DFT results

We ran r²SCAN on cubic PtGaSn [F-43m, #216] and found that its energy above the convex hull is 0.0 meV/atom, its cohesion energy is 4.47 eV atom⁻¹, its N(E_F) is 0.30 per eV per atom, its band-structure Sommerfeld coefficient γ_band is 2.10 mJ/(mol K²), its mass per unit volume is 10.62 g/cm3 and its formation energy per atom including spin-orbit coupling is -0.526 eV atom⁻¹.
When tetragonal YC2 [I4/mmm, #139] is calculated with r²SCAN, the energy above the convex hull is 53 meV/atom, the cohesion energy is 6.81 eV atom⁻¹, the N(E_F) is 0.25 per eV per atom, the band-structure Sommerfeld coefficient γ_band is 1.74 mJ/(mol K²) and the mass per unit volume is 4.49 g/cm3. Measurements on it find a cohesive energy of 6.81 eV per atom (tetragonal, atomization energy from thermochemical data at 298 K), a Sommerfeld coefficient of 2.79 mJ/(mol K²) (by heat capacity) and a density of 4.528 g/cm³ (CaC2 type).
When orthorhombic Ti6VBi [Amm2, #38] is calculated with r²SCAN, the energy above the convex hull is 53 meV/atom, the cohesion energy is 4.43 eV atom⁻¹, the N(E_F) is 0.64 per eV per atom, the band-structure Sommerfeld coefficient γ_band is 12.08 mJ/(mol K²), the mass per unit volume is 6.31 g/cm3 and the formation energy per atom including spin-orbit coupling is -0.028 eV atom⁻¹.
We ran r²SCAN on CaNi2Ge2 [I4/mmm] and found that its energy above the convex hull is 0.0 meV/atom, its cohesion energy is 4.39 eV atom⁻¹, its N(E_F) is 0.58 per eV per atom, its band-structure Sommerfeld coefficient γ_band is 6.90 mJ/(mol K²) and its mass per unit volume is 6.15 g/cm3.
We ran r²SCAN on Pd5Cu2Au [Immm] and found that its energy above the convex hull is 62 meV/atom, its cohesion energy is 3.99 eV atom⁻¹, its N(E_F) is 0.89 per eV per atom, its band-structure Sommerfeld coefficient γ_band is 16.80 mJ/(mol K²), its mass per unit volume is 12.19 g/cm3 and its formation energy per atom including spin-orbit coupling is -0.030 eV atom⁻¹.
When rhombohedral Lu3Mg2MnS8 [R-3m, #166] is calculated with r²SCAN, the energy above the convex hull is 50 meV/atom, the cohesion energy is 4.94 eV atom⁻¹, the N(E_F) is 0.20 per eV per atom, the band-structure Sommerfeld coefficient γ_band is 6.6 mJ/(mol K²) and the mass per unit volume is 4.67 g/cm3.
We ran r²SCAN on monoclinic AgIn4Bi [C2/m, #12] and found that its energy above the convex hull is 109 meV/atom, its cohesion energy is 2.41 eV atom⁻¹, its N(E_F) is 0.38 per eV per atom, its band-structure Sommerfeld coefficient γ_band is 5.28 mJ/(mol K²), its mass per unit volume is 8.12 g/cm3 and its formation energy per atom including spin-orbit coupling is 0.042 eV atom⁻¹.
We ran r²SCAN on tetragonal Sr2Pd4BiAs3 [P-4m2, #115] and found that its energy above the convex hull is 66 meV/atom, its cohesion energy is 3.84 eV atom⁻¹, its N(E_F) is 0.45 per eV per atom, its band-structure Sommerfeld coefficient γ_band is 10.6 mJ/(mol K²), its mass per unit volume is 8.08 g/cm3 and its formation energy per atom including spin-orbit coupling is -0.741 eV atom⁻¹.
When orthorhombic Y3PSe2 [Immm, #71] is calculated with r²SCAN, the energy above the convex hull is 3 meV/atom, the cohesion energy is 5.51 eV atom⁻¹, the N(E_F) is 0.36 per eV per atom, the band-structure Sommerfeld coefficient γ_band is 5.10 mJ/(mol K²) and the mass per unit volume is 5.34 g/cm3.
When tetragonal CaFe4B4 [P4_2/n, #86] is calculated with r²SCAN, the energy above the convex hull is 37 meV/atom, the cohesion energy is 5.31 eV atom⁻¹, the N(E_F) is 0.15 per eV per atom, the band-structure Sommerfeld coefficient γ_band is 3.24 mJ/(mol K²) and the mass per unit volume is 5.35 g/cm3.
We ran r²SCAN on CrNiRh4Ga2 [P4/mmm] and found that its energy above the convex hull is 2 meV/atom, its cohesion energy is 4.90 eV atom⁻¹, its N(E_F) is 0.63 per eV per atom, its band-structure Sommerfeld coefficient γ_band is 11.92 mJ/(mol K²) and its mass per unit volume is 10.35 g/cm3.
We ran r²SCAN on orthorhombic CrAu14Sb [Amm2, #38] and found that its energy above the convex hull is 51 meV/atom, its cohesion energy is 3.35 eV atom⁻¹, its N(E_F) is 0.29 per eV per atom, its band-structure Sommerfeld coefficient γ_band is 10.9 mJ/(mol K²), its mass per unit volume is 17.05 g/cm3 and its formation energy per atom including spin-orbit coupling is 0.023 eV atom⁻¹.
When orthorhombic AgTaS3 [Cmcm, #63] is calculated with r²SCAN, the energy above the convex hull is 11 meV/atom, the cohesion energy is 4.74 eV atom⁻¹, the N(E_F) is 0.012 per eV per atom, the band-structure Sommerfeld coefficient γ_band is 0.15 mJ/(mol K²), the mass per unit volume is 6.86 g/cm3 and the formation energy per atom including spin-orbit coupling is -0.794 eV atom⁻¹. Experiment gives AgTaS3 (phase not stated) a density of 6.82 g/cm³ (orthorhombic, layered).
When tetragonal La2Ir3AuSi4 [P-4m2, #115] is calculated with r²SCAN, the energy above the convex hull is 71 meV/atom, the cohesion energy is 6.08 eV atom⁻¹, the N(E_F) is 0.48 per eV per atom, the band-structure Sommerfeld coefficient γ_band is 11.4 mJ/(mol K²), the mass per unit volume is 10.65 g/cm3 and the formation energy per atom including spin-orbit coupling is -0.950 eV atom⁻¹.
When orthorhombic Sr2Ca3Mg [Cmmm, #65] is calculated with r²SCAN, the energy above the convex hull is 59 meV/atom, the cohesion energy is 1.90 eV atom⁻¹, the N(E_F) is 1.08 per eV per atom, the band-structure Sommerfeld coefficient γ_band is 15.24 mJ/(mol K²) and the mass per unit volume is 2.04 g/cm3.
When tetragonal Y2MgAu3Ga4 [P-4m2, #115] is calculated with r²SCAN, the energy above the convex hull is 50 meV/atom, the cohesion energy is 3.81 eV atom⁻¹, the N(E_F) is 0.43 per eV per atom, the band-structure Sommerfeld coefficient γ_band is 10.1 mJ/(mol K²), the mass per unit volume is 9.06 g/cm3 and the formation energy per atom including spin-orbit coupling is -0.679 eV atom⁻¹.
We ran r²SCAN on tetragonal WRh5Zn4 [P4/mmm, #123] and found that its energy above the convex hull is 59 meV/atom, its cohesion energy is 4.49 eV atom⁻¹, its N(E_F) is 0.52 per eV per atom, its band-structure Sommerfeld coefficient γ_band is 12.3 mJ/(mol K²), its mass per unit volume is 11.77 g/cm3 and its formation energy per atom including spin-orbit coupling is -0.379 eV atom⁻¹.
When monoclinic Ca3Zn4Sn2 [C2/m, #12] is calculated with r²SCAN, the energy above the convex hull is 27 meV/atom, the cohesion energy is 2.56 eV atom⁻¹, the N(E_F) is 0.30 per eV per atom, the band-structure Sommerfeld coefficient γ_band is 6.39 mJ/(mol K²), the mass per unit volume is 4.93 g/cm3 and the formation energy per atom including spin-orbit coupling is -0.484 eV atom⁻¹.
When triclinic Sr4Ca4Co5Fe3O24 [P1, #1] is calculated with r²SCAN+U, the energy above the convex hull is 73 meV/atom, the N(E_F) is 0.10 per eV per atom, the band-structure Sommerfeld coefficient γ_band is 9.6 mJ/(mol K²) and the mass per unit volume is 5.09 g/cm3.
When ScZr5Al3 [P63/mcm] is calculated with r²SCAN, the energy above the convex hull is 18 meV/atom, the cohesion energy is 5.19 eV atom⁻¹, the N(E_F) is 0.72 per eV per atom, the band-structure Sommerfeld coefficient γ_band is 15.30 mJ/(mol K²) and the mass per unit volume is 5.20 g/cm3.
We ran r²SCAN on hexagonal Sr5Ir3O12 [P-62m, #189] and found that its energy above the convex hull is 0.0 meV/atom, its cohesion energy is 5.30 eV atom⁻¹, its N(E_F) is 0.19 per eV per atom, its band-structure Sommerfeld coefficient γ_band is 9.0 mJ/(mol K²), its mass per unit volume is 7.24 g/cm3 and its formation energy per atom including spin-orbit coupling is -2.097 eV atom⁻¹.
We ran r²SCAN+rVV10 on tetragonal Cs2KThAt6 [P4/mmm, #123] and found that its energy above the convex hull is 170 meV/atom, its N(E_F) is 0.55 per eV per atom, its band-structure Sommerfeld coefficient γ_band is 12.9 mJ/(mol K²), its mass per unit volume is 5.41 g/cm3 and its formation energy per atom including spin-orbit coupling is -1.108 eV atom⁻¹.
We ran r²SCAN on cubic LaZrAl4 [F-43m, #216] and found that its energy above the convex hull is 119 meV/atom, its cohesion energy is 4.45 eV atom⁻¹, its N(E_F) is 0.32 per eV per atom, its band-structure Sommerfeld coefficient γ_band is 4.50 mJ/(mol K²) and its mass per unit volume is 4.66 g/cm3.
When 2H-VTe2 is calculated with r²SCAN+rVV10, the energy above the convex hull is 139 meV/atom, the cohesion energy is 3.72 eV atom⁻¹, the N(E_F) is 0.36 per eV per atom, the band-structure Sommerfeld coefficient γ_band is 2.55 mJ/(mol K²), the mass per unit volume is 6.60 g/cm3 and the formation energy per atom including spin-orbit coupling is -0.403 eV atom⁻¹.